DFT results

1. InN6Sc5 [No. 123], -3% biaxial strain in the (001) plane, other dimensions held: r2SCAN average nearest-neighbor distance 2.198 Å, min. N–1NN distance 2.198 Å, maximum first-shell N–neighbour separation r_max 2.364 Å
2. C12H16Cl2CuN4O2 [P-1]: PBEsol (remark: doubtful: it includes the strain energy of another functional's geometry) E_f -0.22 eV/atom
3. Hf3In2Zr3 [No. 47]: r2SCAN ⟨V_Bader⟩(Hf) 20.9 Å^3, ⟨V_Bader⟩(Zr) 19.3 Å^3, ⟨V_Bader⟩(In) 27.3 Å^3
4. HoCoGe2 [Cmcm]: r2SCAN mean net atomic charge of Ho from Bader analysis 1.63 e, mean net atomic charge of Co from Bader analysis -0.57 e, mean net atomic charge of Ge from Bader analysis -0.53 e
5. Mo2O8Zr [No. 12], hydrogen at an interstitial site: HSE06 (remark: further charges may be stable) 0–0 transition energy for hole capture starting from charge state 0 3.60 eV, reorganisation energy λ for hole capture by a centre of charge 0 1.26 eV, average phonon energy for hole capture in charge state 0 90 meV, lower bound on the Huang–Rhys factor S for hole capture in charge state 0 14.0, crossing-point barrier for nonradiative multiphonon hole capture by the center in charge state 0 1.09 eV, luminescence band maximum for radiative capture of a hole by the defect with charge 0 2.34 eV
6. β-Al0.5In0.25Ga1.25O3/β-Al0.25In0.25Ga1.5O3 heterostructure, coherently strained to (001)-oriented β-Ga2O3: a dielectric-dependent hybrid + SOC (remark: this method failed a lab check: barrier for holes) hole barrier from the first layer into the second layer 0.058 eV
7. F6GaLa [No. 225]: HSE06 high-frequency dielectric constant ε∞ 1.92, RI 1.39, birefringence 0.000, below-bandgap Fresnel reflectance 0.026, electronic dipole polarizability 8.42 Å³ per formula unit
8. Al2RhSr2 [No. 166]: r2SCAN atomic volume 30.4 Å³ per atom
9. HfO6Pb2Ti [No. 225]: SevenNet-l3i5 (machine-learned potential) E_f -2.42 eV/atom
10. BaCdOSe [No. 186]: r2SCAN+rVV10 shifted to the HSE06 gap computed onset–gap separation (E_onset − E_gap) 0.02 eV, direct absorption onset at α = 10 μm⁻¹ 3.38 eV, absorption coefficient at 589 nm from direct transitions 0.00 per μm, maximum theoretical PV efficiency for a 0.5-micrometer-thick absorber (direct absorption only) 9.0 %
11. CdS2Zn [No. 8]: r2SCAN me* 0.18 mₑ
12. PaRb2Sc2Te6 [No. 12]: r2SCAN+rVV10 atomic volume 37.5 Å³ per atom
13. IrK2O4 [No. 12]: r2SCAN potassium electric field gradient (Vzz) -1.93 ×10²¹ V/m², (Vxx − Vyy)/Vzz at the K site 0.93, modulus of the potassium nuclear quadrupole coupling e²Qq/h 2.82 MHz, position of the highest-frequency peak in the potassium NQR spectrum 1.60 MHz
14. BiCs2O8PW [No. 73]: r2SCAN shifted to the HSE06 gap n (E ∥ a, λ = 589 nm) 1.83, refractive index n along [010] at λ = 589 nm 1.86, refractive index at 589 nm for light polarized along c 1.82
15. AsHoO4 [No. 141], molybdenum substituting for arsenic: r2SCAN with HSE06 band edges no. of unpaired e⁻ (charge +1) 0.00, no. of unpaired e⁻ (charge 0) 1, no. of unpaired e⁻ (charge -1) 0.00, no. of unpaired e⁻ (charge -2) 1, no. of unpaired e⁻ (charge -3) 0.00
16. CoSiV [No. 216]: r2SCAN (remark: without LO-TO splitting) highest phonon wavenumber at q = 0 (without LO–TO splitting) 373 cm⁻¹
17. Sr2PdH4 [I4/mmm]: PBEsol computed band gap Eg 0.99 eV
18. 1T-Se2Sn [No. 164], temperature: 300, bands: hse06, doping: 19: Boltzmann transport at a constant relaxation time (r2SCAN's bands fitted to HSE06's, with spin-orbit coupling) thermoelectric power from the band structure alone for 10¹⁹ holes/cm³ at 300 K 402 μV K⁻¹, transport effective mass at a hole density of 10¹⁹ cm⁻³ and 300 K 0.63 mₑ, Nv*K* (p-type, 10¹⁹ cm⁻³, 300 K) 6.8, (S²σ)_max for hole doping (CRTA, τ = 10 fs, T = 300 K) 18.4 μW/(cm K²), p-type PF_max (best axis, 300 K, τ = 10 fs) 36.5 μW/(cm K²), peak σS² along the most favourable axis relative to σS² along the least favourable axis at equal p-type doping (300 K) 3.9
19. Ce2O2Te [No. 139], (001) surface plane, terminated by a half layer of Te, with Ce beneath: r2SCAN surface relaxation Δz of the outer Te atoms (relative to the slab center, outward positive) -0.29 Å
20. CaCuSe3Sr [No. 63]: r2SCAN+rVV10 number of 3d electrons per copper atom in filled states 9.7, DOS-weighted average of E − EF over occupied Cu 3d states -2.23 eV, number of 4p electrons per selenium atom in filled states 5.1, DOS-weighted average of E − EF over occupied Se 4p states -2.03 eV
21. Ba2Nb10O30Sr3 [No. 1]: HSE06 computed band gap Eg 3.62 eV; vs experimental value: Sr0.6Ba0.4Nb2O6 (alloy, tetragonal tungsten bronze, P4bm): optical gap = 3.85 eV (single crystal, spectroscopic ellipsometry)
22. film of Sn(100) [I41/amd] on NiSi(111) [Pnma]: r2SCAN+rVV10 W_sep 2.33 J m⁻², shortest interatomic distance across the interface 2.51 Å, contact potential difference -0.418 eV
23. FeLi3O5Rh [No. 2]: r2SCAN+U shifted to the HSE06 gap computed onset–gap separation (E_onset − E_gap) 0.03 eV, direct absorption onset at α = 10 μm⁻¹ 1.79 eV, absorption coefficient at 589 nm from direct transitions 44 per μm, maximum theoretical PV efficiency for a 0.5-micrometer-thick absorber (direct absorption only) 26.6 %
24. Na3LaNd2S6 [C2/m]: r2SCAN+rVV10 closest Nd–S contact distance 2.84 Å, closest La–S contact distance 2.88 Å, closest Na–S contact distance 2.92 Å
25. HfP4Sr4 [No. 218]: HSE06 computed band gap Eg 2.25 eV
26. AgAuTe [No. 12]: r2SCAN (remark: doubtful: it relaxed to a cell whose proportions differ from the given one's by over 8%) atomic volume 25.4 Å³ per atom
27. Ca3OSi [No. 74]: GW (G0W0 from r2SCAN) computed band gap Eg 0.83 eV; vs experimental value: band gap = 0.87 eV (powder, diffuse reflectance)
28. CrCuF6 [No. 148]: r2SCAN+U (remark: without LO-TO splitting) highest phonon wavenumber at q = 0 (without LO–TO splitting) 534 cm⁻¹
29. AsLaPdRhSb [No. 129]: r2SCAN incompressibility 121 GPa
30. AsC6SbTi8 [No. 10]: PET-MAD-S 1.6 (machine-learned potential) Hill shear modulus 112.7 GPa, modulus of elasticity (Hill average) 281.1 GPa, Γ-point frequency of the computational cell's topmost phonon branch 666.8 cm⁻¹, mixing energy relative to Ti4C3As and Ti4C3Sb in the R-3m structure 12.77 meV per atom, VRH Poisson's ratio 0.247, longitudinal wave speed cL in a polycrystal 7.772 km s⁻¹
31. AgInS2 [No. 115]: PBEsol lowest zone-centre optic mode frequency (negative when imaginary) 37.92 cm⁻¹, average lattice thermal conductivity at 300 K 2.064 W m⁻¹ K⁻¹, lattice contribution to the thermal conductivity normal to the c axis at 300 K 2.286 W m⁻¹ K⁻¹, κL along the c axis at 300 K 1.621 W m⁻¹ K⁻¹, isotropic average of the lattice thermal conductivity tensor at 300 K in the absence of isotopic disorder 2.071 W m⁻¹ K⁻¹
32. Br2ClMnTl [No. 123]: r2SCAN+U+rVV10 electron effective mass in the ab plane 0.40 mₑ, electron effective mass along [001] 0.30 mₑ